According to r2SCAN+U+rVV10, MnFe2O2F4 (Pnnm) has a site magnetic moment (max.) of 4.22 μ_B, a saturation magnetization of 0.00 T and an energy change from FM to the most stable non-FM ordering of -168 meV per magnetic atom. At the r²SCAN level, tetragonal spinel copper manganite shows a mass density of 5.49 g/cm³, an energy above the convex hull of competing phases of 23 meV atom⁻¹, a cohesive energy (E_coh) of 4.81 eV atom⁻¹ and a N(E_F) of 0.47 per eV per atom. In the lab, CuMn2O4 (Fd-3m) shows a density of 5.01 g/cm³. At the LDA level, K2Sn2Se5 (C2/c) (at 4.5 GPa) shows a V/N of 24.8 Å3/atom. At the DD-r2SCANH with spin-orbit coupling level, Cu2ZnCl4 (I-42m) shows a calculated E_gap of 4.31 eV. According to r2SCAN+rVV10, Na2MgGeS4 (Pc) has a V/N of 21.7 Å3/atom. According to r2SCAN+rVV10, mercury(II) bromide iodide (Cmc21) has a mass density of 6.32 g/cm³, an energy above the convex hull of competing phases of 6 meV atom⁻¹ and a cohesive energy (E_coh) of 1.66 eV atom⁻¹. According to HSE06, Na3LiRe4O16 (P-43m) has a V/N of 30.4 Å3/atom. At the r2SCAN+rVV10 with independent particles and r2SCAN+rVV10's gap, where absorption reaches 1 per μm level, antimony selenoiodide (Pnma) (remark: by direct transitions alone, 0.11 eV above the indirect gap) shows an E(α = 1 μm⁻¹) of 1.74 eV. At the r²SCAN level, NaCuTe (P4/nmm) (temperature: 600, doping: 20) shows a conductivity effective mass at an electron concentration of 10²⁰ cm⁻³ and 600 K of 0.27 m0, a complexity factor (n-type, 10²⁰ carriers/cm³, 600 K) of 3.1, a (S²σ)_max for electron doping along the highest-PF axis (CRTA, τ = 10 fs, T = 600 K) of 57.4 μW/(cm K²), a transport effective mass of holes for p = 10²⁰ cm⁻³ at 600 K of 0.74 m0, a p-type Fermi surface complexity factor N_v*K* at 10²⁰ cm⁻³ and 600 K of 1.7 and a best-axis power factor S²σ at optimal hole doping at 600 K for a relaxation time of 10 fs of 35.1 μW/(cm K²). According to HSE06, NaMgBi (Pnma) has a calculated E_gap of 0.55 eV. At the r²SCAN level, Ti2InH2 (I4/mmm) shows a calculated E_gap of 0.00 eV. According to PBEsol, LaAuSiH (P3m1) has a mass density of 9.05 g/cm³ and a N(E_F) of 0.52 per eV per atom. According to r2SCAN+rVV10, RbTl2F3 (I4/mmm) has a mass density of 7.19 g/cm³ and a cohesive energy (E_coh) of 3.56 eV atom⁻¹. At the r²SCAN level, Ba2Ag2CoO2Se2 (I4/mmm) shows a site magnetic moment (max.) of 2.44 μ_B and a saturation magnetization of 0.00 T. Experimentally, it has an ordered moment of 3.97 μB (for Co, 5 K, powder neutron diffraction). According to r2SCAN+rVV10, Pb6C24ClF11 (P1) has a calculated E_gap of 0.17 eV. At the r2SCAN+rVV10, for the best-conducting or the mean polarisation level, Lu2PBr2 (P-3m1) shows a photon energy at which the imaginary part of the interband dielectric function reaches 1 (highest-conductivity polarization or polarization average) of 2.64 eV and a lowest plasmon energy ħω_p (highest-conductivity or averaged polarization) of 1.79 eV. According to MACE-MPA-0 (machine-learned potential), zinc-blende MgSe (F-43m) has a heat of formation of -1.26 eV atom⁻¹. In the lab, MgSe (NaCl type (B1), Fm-3m) shows a formation enthalpy of -272 kJ/mol (298 K). According to PBEsol, LaAuGe (P63mc) (+1.5% biaxial strain in the (0001) plane) has a strain energy E_s of 4.859 meV atom⁻¹ and a mean in-plane stress σ_∥ (positive = tensile) of 2.352 GPa. At the r²SCAN level, an Y3Al(111) slab (Pm-3m) shows a surface energy σ of 1.02 J m-2. At the PBEsol level, delafossite copper gallium oxide (R-3m) (uniaxial strain ε = +3.6% along [0001]) shows a lowest zone-centre optic mode frequency (negative when imaginary) of 126.9 cm-1, a lattice thermal conductivity (κ_xx + κ_yy + κ_zz)/3 at 300 K of 23.64 W/(m·K), a 300 K lattice thermal conductivity (LTC) transverse to the c axis of 18.91 W/(m·K), a c-axis phonon thermal conductivity κ_ph at T = 300 K of 33.10 W/(m·K) and an average κ_L at 300 K (isotopically pure) of 24.08 W/(m·K). According to PBEsol, ZrTeS (P-3m1) has an electrical resistivity of a square nanowire 8 nm wide at 300 K of 71.5 micro-ohm cm. According to LDA, carbon (R-3m) ((0001) in-plane biaxial strain of +1.2%) has a calculated E_gap of 0.00 eV. Measurements on unstrained C (phase not stated) find a band gap of 5.47 eV (300 K). At the PBEsol level, W2CSi (P-6m2) shows a B_0 of 301 GPa. According to r²SCAN, Li2TiP2 (P-3m1) has a heat of formation of -0.90 eV atom⁻¹.